Simulation summary

Calculations on ordered AgIn0.5Ga0.5 (R-3m) with r2SCAN yield a volume-normalised absorption cross-section of a small spherical particle in water over 400–700 nm of 7.7 μm²/μm³ and a volume-normalised absorption cross-section of a small spherical particle in water over 700–1350 nm of 2.6 μm²/μm³.

Calculations on Pt2CuSi4 (Cc) with r2SCAN yield an average Pt Bader charge of -1.61 e, an average Cu Bader charge of 0.04 e and an average Si Bader charge of 0.79 e.

With MACE-MPA-0 (machine-learned potential), we obtain for BaCuSi2P3 (P21/m) a bulk modulus B0 of 39 GPa.

When ScN (Fm-3m) is measured, the volume is 11.46 Å³/atom (diffraction). Calculations on ScN (P42/mnm) with PBEsol yield a volume per atom of 14.5 Å³ per atom.

With r²SCAN+SOC, we obtain for Sr2CoAuN (P4/mmm) an orbital magnetic moment of cobalt with spins along c of 0.044 μ_B and an orbital moment of Co for a-axis magnetisation of 0.057 μ_B.

With HSE06, we obtain for Na2Rh2GeS6 (C2/m) a computed Eg of 2.63 eV.

With r²SCAN+rVV10, we obtain for Ra2CaTe3 (P-3m1) a formation energy from the elements of -1.93 eV atom⁻¹.

With HSE06+SOC, we obtain for Bi2Sn5S8 (P-3m1) an undoped Seebeck coefficient α at 300 K (scattering rate ∝ DOS) of 57 μV/K and an undoped Seebeck coefficient α at 600 K (scattering rate ∝ DOS) of 21 μV/K.

As measured, SrPuO4 (rhombohedral, R-3m) has a density of 7.72 g/cm³. Calculations on SrPuO4 (C2/m) with r2SCAN yield an E_hull of 68 meV per atom, a crystal binding energy relative to isolated atoms of 5.68 eV atom⁻¹, a mass density of 8.04 g/cc and a ΔEf with SOC of -3.021 eV atom⁻¹.

With r²SCAN+rVV10 with HSE06 band edges, we obtain for Bi vacancy in rhombohedral Bi2Te3 (R-3m) (in the growth that favours it most) an energy of defect formation with the Fermi level at the gap centre of 0.79 eV.

With HSE06, we obtain for Ag3AuTeSe (R3) ((0001)-plane biaxial strain: +0.8%) an a-axis length of 7.676 Å, a unit-cell parameter c of 8.714 Å, a mass density of 8.147 g/cc, a mean NN distance of 2.635 Å, a shortest Ag–X distance (X in the first shell) of 2.754 Å and a longest Ag bond length in the first coordination shell of 3.118 Å.

Calculations on R-3m CuAlO2(01-12) on R-3m Cs2O(10-14) with r²SCAN+rVV10 with HSE06 band edges yield a hole barrier from CuAlO2 into Cs2O of -0.507 eV and an electron barrier from Cs2O into CuAlO2 of 0.723 eV.

Calculations on Zr2Zn16In (R3m) with r2SCAN yield an imaginary dielectric function ε2 (interband only) at 3 eV of 34 and an imaginary dielectric function ε2 (interband only) at 5 eV of 6.2.

Calculations on a (011) slab of V2P5O16 (P2/c) (O-terminated, with O (out of PO), O, P (out of PO) and PO beneath) with r2SCAN yield a surface energy per unit area of 0.95 J m-2.

With B3LYP, we obtain for defect stannite HgIn2Te4 a formation energy from the elements of -0.41 eV atom⁻¹.

With r2SCAN, we obtain for Ba2NiTe2F2 (P-4m2) a Vzz at the Ba nucleus of 2.95 ×10²¹ V/m², an EFG asymmetry parameter η at the Ba site of 0.68, a Ba quadrupolar coupling constant CQ (absolute value) of 16.8 MHz, a highest-frequency Ba NQR line of 9.02 MHz, a Vzz at the Ni nucleus of -4.44 ×10²¹ V/m² and an EFG asymmetry parameter η at the Ni site of 0.00.

Calculations on Sc6O (Pnma) with r2SCAN yield an average Sc Bader charge of 0.30 e and an average O Bader charge of -1.61 e.

With r2SCAN, we obtain for TiMnCoGe (F-43m) (at 300 K) a frequency below which phonons contribute 50% of κL of 153 cm^-1 and a frequency below which phonons contribute 90% of κL of 267 cm^-1.

Calculations on PbCd4Se5 (Imm2) (-4.5% uniaxial strain parallel to [001]) with PBEsol yield a conduction-band effective mass of 0.55 mₑ.

Calculations on ScTi3Pd12 (P4/mmm) with r2SCAN yield an intensity reflection coefficient at 450 nm of 59 %, an intensity reflection coefficient at 550 nm of 65 %, an intensity reflection coefficient at 633 nm of 67 % and an intensity reflection coefficient at 650 nm of 67 %.

Calculations on Sr3Pd2As4 (C2/m) with r2SCAN yield a Sr-4d N(EF) per eV per Sr atom of 0.27, a Pd-4d N(EF) per eV per Pd atom of 0.41, an As-4s N(EF) per eV per As atom of 0.015 and an As-4p N(EF) per eV per As atom of 0.50.

Calculations on Hf3RhPd2Ga3 (P-6) with r2SCAN yield an average atomic basin volume of hafnium from Bader analysis of 13.8 Å^3, an average atomic basin volume of rhodium from Bader analysis of 21.4 Å^3, an average atomic basin volume of palladium from Bader analysis of 20.4 Å^3 and an average atomic basin volume of gallium from Bader analysis of 16.1 Å^3.

Calculations on a native oxygen interstitial (O_{i}) in LuY3O6 (C2) (in the growth environment that most promotes this defect) with r²SCAN with HSE06 band edges yield a defect formation energy at the valence band maximum (q = 0) of 2.04 eV, a defect formation energy at the valence band maximum (q = -1) of 4.16 eV and a defect formation energy at the valence band maximum (q = -2) of 5.92 eV.

With r²SCAN+rVV10 with HSE06 band edges, we obtain for Hg vacancy in HgBeTe2 (I-42d) (in the growth that favours it most) a defect formation energy at the valence band maximum (q = +4) of 2.62 eV, a defect formation energy at the valence band maximum (q = +3) of 2.09 eV, a defect formation energy at the valence band maximum (q = +2) of 1.79 eV, a defect formation energy at the valence band maximum (q = 0) of 1.63 eV and a defect formation energy at the valence band maximum (q = -2) of 2.11 eV.